First-principles data

When SrHfO3 (Pnma) is measured, the band gap is 6.1 eV (film, spectroscopic ellipsometry). Calculations on SrHfO3 [Pnma, orthorhombic] (on the r2SCAN structure) with evGW0 yield a calculated bandgap energy of 6.81 eV.

Calculations on the S 2p core level of Zn4B6O12S [I-43m] (reference: 2H-TaS2, in space group 194) with DFT (r2SCAN) yield a core-level binding energy referenced to the VBM of 160.65 eV, a core-level shift of -0.16 eV, an initial-state BE shift of -1.57 eV and a final-state part of the XPS binding energy shift of 1.40 eV.

With r2SCAN shifted to the HSE06 gap, we obtain for LiLaTh2N4 [Cmcm, orthorhombic] a calculated onset energy in excess of the band gap E_g of 0.63 eV, a direct absorption edge (α = 10 μm⁻¹) of 3.31 eV, a direct optical absorption coefficient α at λ = 589 nm of 0.049 per μm and a theoretical maximum power conversion efficiency of a 0.5 μm thick solar cell from direct absorption of 12.1 %.

With r2SCAN+U, we obtain for V4OF11 [P1, triclinic] an E_hull of 2 meV/atom and a theoretical density of 3.58 g/cm^3.

With rev-vdW-DF2, we obtain for PdGa8Ge3Br32 [C2/m] an E_f of -0.70 eV per atom.

Calculations on MgCd2HgSe4 [I-42m] (-2.4% biaxial strain in the (001) plane) with PET-MAD-S 1.6 (machine-learned potential) yield a lowest zone-centre optic mode frequency (negative when imaginary) of 32.87 cm^-1.

Calculations on TiV2Au [P42/mmc, tetragonal] with DFT (r2SCAN) yield a principal component of the electric field gradient at the titanium site of 3.33 ×10²¹ V/m², an EFG asymmetry parameter η at the Ti site of 0.02, a modulus of the titanium nuclear quadrupole coupling e²Qq/h of 19.9 MHz, a maximum titanium nuclear quadrupole resonance (NQR) frequency of 4.27 MHz and a principal component of the electric field gradient at the vanadium site of -0.99 ×10²¹ V/m².

Calculations on a Si-site vacancy in Ag2CdSiTe4 [I-42m, tetragonal] with r2SCAN+rVV10 with HSE06 band edges yield a number of unpaired electrons (q = +2) of 0.00 and a number of unpaired electrons (q = -3) of 1.

With DFT (r2SCAN), we obtain for CoNiB [Fdd2, orthorhombic] a g(E_F) of 0.60 per eV per atom.

Calculations on SrNiCuGa [R3m, rhombohedral] with DFT (r2SCAN) yield a ρλ along the worst axis of 36.2 ×10⁻¹⁶ Ω m².

With r2SCAN+rVV10, we obtain for GeSiTe3 [P-3, trigonal] a theoretical density of 4.80 g/cm^3, an E_compound − E_competing phases of 28 meV/atom and a cohesive energy of 3.33 eV per atom.

Calculations on an In-site vacancy in CaIn2O4 [Fd-3m, cubic] with r2SCAN with HSE06 band edges yield a no-phonon line energy for electron trapping by the defect in charge state -2 of 1.23 eV, a Franck-Condon shift d_FC for capture of an electron by a center of charge -2 of 1.10 eV, a mean energy of the phonons coupled to electron capture by a center of charge -2 of 46 meV, a lower bound to the Huang-Rhys S factor for electron capture at a centre in charge state -2 of 23.9 and a classical CC-diagram barrier to nonradiative electron trapping by a defect of charge -2 of 0.00 eV.

Calculations on Ba4Ge3O10 [I4/mmm] with SevenNet-0 (machine-learned potential) yield a G_Hill of 60.77 GPa, an E_VRH of 153.9 GPa, an elastic tensor component C11 of 177.0 GPa, an elastic tensor component C12 of 77.27 GPa, an elastic tensor component C13 of 76.51 GPa and an elastic tensor component C33 of 172.0 GPa.

With r2SCAN+U, at the ground state's structure, we obtain for CaLa5Si12ON21 [P1, triclinic] an estimated depth of the Ce³⁺ 5d level below the conduction band edge of 0.80 eV.

Calculations on a neutral O-site vacancy in Ba2V2O7 [P-1, triclinic] (site 2i at 0.09 0.44 0.7, O-rich) with DFT (r2SCAN) yield a ΔM_tot of 0.0 μ_B.

Calculations on LiAg2Ge [Fm-3m, cubic] with DFT (PBEsol) yield a mean density of states in a window of roughly ±0.2 eV centred on E_F of 0.242 states/eV per atom, a mean carrier speed at the Fermi energy of 10.42 10⁵ m/s, a G_Hill of 27.10 GPa, an E_VRH of 73.10 GPa, an elastic tensor component C11 of 91.93 GPa and an elastic tensor component C12 of 74.76 GPa.